Simulation summary

## CsRbHOCl (P1), +1.5% biaxial strain in the (001) plane
DFT (r2SCAN) results
remark: without LO-TO splitting
top optical phonon: 3783 cm-1

## indium vanadate (Pnc2, No. 30)
DFT (r2SCAN) results
remark: without LO-TO splitting
top optical phonon: 884 cm-1
experiment: InVO4 (Cmcm): highest zone-centre phonon 918 cm⁻¹ (Raman)

## Cd3Be2STe4 (Cm, No. 8)
DFT (PBEsol) results
remark: without LO-TO splitting
top optical phonon: 539 cm-1

## Cu6BiSn (P-6m2, No. 187)
hybrid DFT (HSE06) results
remark: without LO-TO splitting
top optical phonon: 193 cm-1

## Pb2Sn2Se2TeS (Cm, No. 8), -0.8% uniaxial strain along [010]
PET-OMAD-S (machine-learned potential) results
remark: without LO-TO splitting
top optical phonon: 166 cm-1

## delta′-SrSiO3 (P21/c)
DFT (r2SCAN) results
remark: without LO-TO splitting
top optical phonon: 1069 cm-1

## CsLi2RhCl6 (R-3, No. 148), at 6 GPa
hybrid DFT (HSE06) results
remark: without LO-TO splitting
top optical phonon: 393 cm-1

## LaRu2GeP (I4mm, No. 107), -1% biaxial strain in the (001) plane
hybrid DFT (HSE06) results
remark: without LO-TO splitting
top optical phonon: 377 cm-1

## Hg3Zn2Te5 (I-4m2, No. 119), +2.4% uniaxial strain along [001]
BEEF-vdW results
remark: doubtful: the differences between the cells may be largely numerical noise or rounding; without LO-TO splitting
top optical phonon: 168 cm-1

## D022 tantalum trialuminide (I4/mmm, No. 139), +1.5% shear strain between [100] and [001]
EAM (force field) results
remark: without LO-TO splitting
top optical phonon: 278 cm-1

## Ni5Al3 (Cmmm, No. 65)
DFT (PBEsol) results
remark: without LO-TO splitting
top optical phonon: 404 cm-1

## MgGaRhO4 (Imma, No. 74)
DFT (r2SCAN) results
remark: without LO-TO splitting
top optical phonon: 704 cm-1

## magnesium boron nitride (P4/mmm, No. 123), +1.2% uniaxial strain along [110]
DFT (PBEsol) results
remark: without LO-TO splitting
top optical phonon: 1739 cm-1

## In5AlSb6 (R3, No. 146)
SevenNet-0 (machine-learned potential) results
remark: without LO-TO splitting
top optical phonon: 261 cm-1

## cobalt(III) fluoride (C2/c, No. 15)
r2SCAN+U results
remark: without LO-TO splitting
top optical phonon: 623 cm-1

## Bi2In4S9 (P2_1/m, No. 11)
r2SCAN+rVV10 results
remark: without LO-TO splitting
top optical phonon: 364 cm-1

## Ag5(PO4)Te (P4/nmm, No. 129)
DFT (r2SCAN) results
remark: without LO-TO splitting
top optical phonon: 987 cm-1

## Cs2Li4PSb (Pmm2)
DFT (r2SCAN) results
remark: without LO-TO splitting
top optical phonon: 455 cm-1

## K2HgSiSe4 (I-42m, No. 121), -2.4% uniaxial strain along [001]
DFT (r2SCAN) results
remark: without LO-TO splitting
top optical phonon: 398 cm-1

## bismuth magnesium titanate (R3, No. 146)
DFT (r2SCAN) results
remark: without LO-TO splitting
top optical phonon: 705 cm-1

## R-niobium(V) oxide
DFT (r2SCAN) results
remark: without LO-TO splitting
top optical phonon: 826 cm-1
experiment: highest zone-centre phonon 995 cm⁻¹ (N, 298 K)

## Sr2SnS3 (Immm)
r2SCAN+rVV10 results
remark: has imaginary modes; without LO-TO splitting
top optical phonon: 234 cm-1

## In5PAs3Sb (Imm2, No. 44)
DFT (PBEsol) results
remark: without LO-TO splitting
top optical phonon: 291 cm-1

## stannite CuZn2InS4 (I-42m), +2.4% uniaxial strain along [110], other dimensions held
DFT (r2SCAN) results
remark: without LO-TO splitting
top optical phonon: 326 cm-1